{"compound": "LiMnTe2", "space_group": "P3m1", "method": "r²SCAN", "remark": "the magnetic order is undecided", "largest atomic moment [μB]": 4.20, "magnetisation [T]": 0.39, "size of the spin polarisation at Fermi level [%]": 48, "lead of parallel spins over the best other order [meV per magnetic atom]": 1}
{"compound": "YCuMn2O6", "space_group": "Pmn21", "method": "r²SCAN", "largest atomic moment [μB]": 2.82, "magnetisation [T]": 0.69, "size of the spin polarisation at Fermi level [%]": 100, "lead of parallel spins over the best other order [meV per magnetic atom]": 27}
{"compound": "Ba2TcO3(OH)2", "space_group": "P2/m", "method": "r²SCAN", "largest atomic moment [μB]": 1.53, "magnetisation [T]": 0.00, "lead of parallel spins over the best other order [meV per magnetic atom]": -189}
{"compound": "ZnCo7O8", "space_group": "P3m1", "method": "r2SCAN+U", "largest atomic moment [μB]": 2.48, "magnetisation [T]": 0.18, "lead of parallel spins over the best other order [meV per magnetic atom]": -40}
{"compound": "Tl2CuMoF6", "space_group": "Fm-3m", "method": "HSE06", "largest atomic moment [μB]": 1.73, "magnetisation [T]": 0.00, "lead of parallel spins over the best other order [meV per magnetic atom]": 0.0}
{"compound": "EuTa2B6", "space_group": "Immm", "method": "r²SCAN", "largest atomic moment [μB]": 6.68, "magnetisation [T]": 0.00, "size of the spin polarisation at Fermi level [%]": 0.0, "lead of parallel spins over the best other order [meV per magnetic atom]": -8}
{"compound": "rhombohedral ferric fluoride", "measured": "ordered moment = 4.45 μB (rhombohedral, for Fe, neutron diffraction), saturation magnetisation = 0.004 T (300 K, weak net moment of antiferromagnet)", "method": "r2SCANh", "largest atomic moment [μB]": 4.08, "magnetisation [T]": 0.00, "lead of parallel spins over the best other order [meV per magnetic atom]": -147}
{"compound": "Ba3NiFe2O9", "space_group": "P63/mmc", "method": "r²SCAN", "largest atomic moment [μB]": 2.34, "magnetisation [T]": 0.00, "lead of parallel spins over the best other order [meV per magnetic atom]": -9}
{"compound": "MnRhAl2", "space_group": "I4/mmm", "method": "r²SCAN", "largest atomic moment [μB]": 3.36, "magnetisation [T]": 0.00, "size of the spin polarisation at Fermi level [%]": 0.0, "lead of parallel spins over the best other order [meV per magnetic atom]": -120}
{"compound": "FeCl2F", "space_group": "C2/c", "method": "r2SCAN+U", "largest atomic moment [μB]": 3.86, "magnetisation [T]": 0.00, "lead of parallel spins over the best other order [meV per magnetic atom]": -160}
{"compound": "CoRh", "space_group": "P63/mmc", "method": "PBEsol", "largest atomic moment [μB]": 1.80, "magnetisation [T]": 0.00, "size of the spin polarisation at Fermi level [%]": 0.0, "lead of parallel spins over the best other order [meV per magnetic atom]": -21}
{"compound": "NiZrN", "space_group": "P4/nmm", "method": "r²SCAN", "largest atomic moment [μB]": 0.45, "magnetisation [T]": 0.00, "size of the spin polarisation at Fermi level [%]": 0.0, "lead of parallel spins over the best other order [meV per magnetic atom]": -11}
{"compound": "Mn2AgAu", "space_group": "I4/mmm", "method": "r²SCAN", "largest atomic moment [μB]": 4.22, "magnetisation [T]": 0.00, "size of the spin polarisation at Fermi level [%]": 0.0, "lead of parallel spins over the best other order [meV per magnetic atom]": -77}
{"compound": "MoOCl3", "space_group": "P-421m", "method": "r2SCAN+U+rVV10", "remark": "the magnetic order is undecided", "largest atomic moment [μB]": 0.42, "magnetisation [T]": 0.00, "lead of parallel spins over the best other order [meV per magnetic atom]": 0.0}
{"compound": "ScRh3B", "space_group": "Pmm2", "method": "r²SCAN", "remark": "the magnetic order is undecided", "largest atomic moment [μB]": 1.08, "magnetisation [T]": 0.08, "size of the spin polarisation at Fermi level [%]": 7}
{"compound": "iron germanium telluride (Fe3GeTe2)", "space_group": "P63/mmc", "measured": "ordered moment = 1.625 μB (for Fe, saturation moment per Fe at 0 K), saturation moment per atom = 0.7391 μB (2 K, vibrating-sample magnetometry)", "method": "r2SCAN+rVV10", "largest atomic moment [μB]": 2.77, "magnetisation [T]": 0.69, "size of the spin polarisation at Fermi level [%]": 36, "lead of parallel spins over the best other order [meV per magnetic atom]": 6}
{"compound": "AgRuF8", "space_group": "P2/m", "method": "PBE", "largest atomic moment [μB]": 1.52, "magnetisation [T]": 0.36}
{"compound": "BaNi3O6", "space_group": "P-31m", "method": "r²SCAN", "largest atomic moment [μB]": 1.57, "magnetisation [T]": 0.00, "lead of parallel spins over the best other order [meV per magnetic atom]": -5}
{"compound": "Na2NiF5", "space_group": "P4/m", "method": "r2SCAN+U", "largest atomic moment [μB]": 0.90, "magnetisation [T]": 0.00, "lead of parallel spins over the best other order [meV per magnetic atom]": -92}
{"compound": "serrabrancaite (MnPO4·H2O)", "method": "r2SCAN+U+rVV10", "largest atomic moment [μB]": 3.33, "magnetisation [T]": 0.00, "lead of parallel spins over the best other order [meV per magnetic atom]": -8}
{"compound": "Li2FeO3", "space_group": "Immm", "method": "r2SCAN+U", "largest atomic moment [μB]": 3.35, "magnetisation [T]": 0.00, "size of the spin polarisation at Fermi level [%]": 0.0, "lead of parallel spins over the best other order [meV per magnetic atom]": -14}
{"compound": "Cs2PdBi2", "space_group": "P4/mmm", "method": "PBE", "largest atomic moment [μB]": 0.04, "magnetisation [T]": 0.01, "size of the spin polarisation at Fermi level [%]": 11, "lead of parallel spins over the best other order [meV per magnetic atom]": 6}
{"compound": "Na10Mn13P12", "space_group": "P-4m2", "method": "r²SCAN", "remark": "the magnetic order is undecided", "largest atomic moment [μB]": 4.15, "magnetisation [T]": 0.09, "lead of parallel spins over the best other order [meV per magnetic atom]": -509}
{"compound": "Cs2CrP2", "space_group": "Cmcm", "method": "r2SCAN+rVV10", "remark": "the magnetic order is undecided", "largest atomic moment [μB]": 3.37, "magnetisation [T]": 0.00, "size of the spin polarisation at Fermi level [%]": 0.0, "lead of parallel spins over the best other order [meV per magnetic atom]": 0.0}